DFT results

| Formula | Space group | Case | Method | Remark | Result | measured |
|---|---|---|---|---|---|---|
| Rh2Ni3 | I4/mmm, no. 139 | - | PET-OMat-S (machine-learned potential) | - | elastic constant C44 139.9 GPa; Poisson's ratio (Hill) 0.308; isotropic aggregate VP 5.670 km/s; vt (polycrystal) 2.987 km/s; θD from elastic constants 431.8 K | - |
| Cu6Zn8Ge | R-3, no. 148 | - | r2SCAN meta-GGA | - | Ge NQCC (absolute value) 67.8 MHz; highest zero-field quadrupole resonance frequency of the Ge nuclei 11.3 MHz | - |
| FeNi2S4 | C2/m, no. 12 | in the FeV2S4 lattice | r2SCAN meta-GGA | doubtful | bulk modulus B0 81 GPa | - |
| C4H8N2O2Se | P-1, no. 2 | -3% [010] uniaxial strain | HSE06+D3 | - | a 6.009 angstrom; b lattice parameter 6.919 angstrom; c-axis length 8.643 angstrom; density 1.947 g/cc; average nearest-neighbor distance ⟨dNN⟩ 1.168 angstrom; minimum first-shell distance around Se 1.889 angstrom | - |
| VCoSb | F-43m, no. 216 | - | r2SCAN meta-GGA | - | ΔHf -0.18 eV/atom | - |
| VOF3 | R-3 | - | r2SCAN meta-GGA | - | ΔHf -2.86 eV/atom | - |
| hexagonal Nb4AlC3(0001) grown on hexagonal HfB2(0001) | - | - | r2SCAN+rVV10 | - | ideal work of separation 7.34 J/m2; shortest distance across the interface 2.49 angstrom; contact potential difference (CPD) -1.64 eV | - |
| Co2MnSi | Imm2, no. 44 | - | r2SCAN meta-GGA | - | ΔHf -0.29 eV/atom | Co2MnSi (Fm-3m): formation enthalpy -169 kJ/mol (at 298 K, by direct synthesis calorimetry) |
| LuFe2Si2 | I4/mmm, no. 139 | - | r2SCAN meta-GGA | - | bulk modulus B0 133 GPa | - |
| CsScC2S6 | R-3, no. 148 | - | WC | doubtful: it includes the strain energy of another functional's geometry | ΔHf -0.52 eV/atom | - |
| CaB2C2 | I4/mcm, no. 140 | - | r2SCAN+rVV10 | - | density 2.72 g/cc; energy above the lowest-energy combination of other phases -76 meV per atom; cohesive energy per atom 6.48 eV/atom | - |
| MgZrSi2O7 | C2, no. 5 | neutral Cu(i) center, 33-site supercell | r2SCAN meta-GGA | - | displacement d_max of the most displaced host atom 0.787 angstrom | - |